Computed values

formula & symmetry & case & theory & remark & result & lab value \\
\hline
Co₉Hf₂Sc & R-3m & - & DFT-r2SCAN & - & sizes of spin moments (with spin-orbit coupling, Sc) 0.33 μB; sizes of spin moments (with spin-orbit coupling, Hf) 0.33 μB; net spin moment (with spin-orbit coupling) 11.53 μB per formula unit & - \\
Bi₂CsGa₂ & I4/mmm & - & r2SCAN+rVV10 & - & absorption of a small sphere in water (400 to 700 nm) 13 μm²/μm³; absorption of a small sphere in water (700 to 1350 nm) 6.3 μm²/μm³ & - \\
Cu₃PtRuTa & Cc & - & BLYP & doubtful: it includes the strain energy of another functional's geometry & formation energy 0.00 eV per atom & - \\
AlN₂Sc & Pmc2₁ & O substitutional on N (O(N)), site 2b, x/a = 0.5, y/b = 0.36, z/c = 0.1 & DFT-HSE06 & - & transition level above valence band (+1/0) 3.66 eV; transition level below conduction band (+1/0) 0.57 eV; transition level above valence band (0/-1) 4.05 eV; transition level below conduction band (0/-1) 0.18 eV & - \\
NaLi3MnN3 & R-3 & - & r2SCAN with spin–orbit coupling & - & orbital moments (spins along c, Mn) -0.013 μB; orbital moments (spins along a, Mn) -0.015 μB & - \\
Ta3W & Immm & - & PBEsol with spin–orbit coupling & - & superconducting gap 0.20 meV; gap spread 45 %; London penetration depth 36 nm; coherence length 390 nm; Sommerfeld coefficient with phonon enhancement 13 mJ/(K² mol of formula units); states of both spins at Fermi level 0.93 per eV per atom & - \\
ErIn₂Se₄Sm & P2/m & - & DFT-HSE06 & 4f levels left out & calculated band gap 0.98 eV & - \\
hexagonal La₂O₃ & - & F substitutional on O complexed with a vacancy on the La sublattice (F(O)–V(La)) & DFT-HSE06 & F_O–v_La can rearrange into a lower defect; a level of F_O(0) may be missing & binding energy (positive if they attract) (F_O(0) + v_La(-3) → F_O–v_La(-3)) 0.41 eV & - \\
C10H9ClN2O & P-1 & - & r2SCAN+rVV10 & - & electron mass (at 7° from [1−10]) 1.7 m_e; electron mass (at 6° from [110]) 3.8 m_e; electron mass (at 3° from the normal to the ab plane) 15 m_e & - \\
LaO₈RbW₂ & C2/m & La antisite on the Rb site (La(Rb)), growth conditions giving the lowest defect formation energy & r2SCAN with HSE06 band edges & further charges may be stable & formation energy with Fermi level at valence band top (charge +2) -6.33 eV; formation energy with Fermi level at valence band top (charge 0) 1.97 eV & - \\
HgIrF6 & R-3 & - & DFT-HSE06 & - & calculated least direct gap 2.00 eV & - \\
AgGe₂Te₄ & P-42m & - & r2SCAN+rVV10 & - & formation energy 0.02 eV per atom & - \\
Cs₄La₃PaSe₈ & R-3m & - & r2SCAN+rVV10 & - & mean Bader charge (Cs) 0.76 e; mean Bader charge (La) 1.82 e; mean Bader charge (Pa) 2.03 e; mean Bader charge (Se) -1.32 e & - \\
Bi₄PdRh₃Sr₂ & P-4m2 & - & r2SCAN+rVV10 & - & states at the Fermi level per eV per atom of its element (Sr 4d) 0.40; states at the Fermi level per eV per atom of its element (Rh 4d) 0.75; states at the Fermi level per eV per atom of its element (Pd 4d) 0.30; states at the Fermi level per eV per atom of its element (Bi 6s) 0.053; states at the Fermi level per eV per atom of its element (Bi 6p) 0.47 & - \\
BrCsHgI₂ & P2₁/m & - & DFT-HSE06 & - & volume 51.4 Å³ per atom & - \\
GeIr & P4/nmm & - & MACE-MPA-0 (machine-learned potential) & - & volume 15.5 Å³ per atom & GeIr (Pnma): volume = 15.37 Å³/atom (diffraction) \\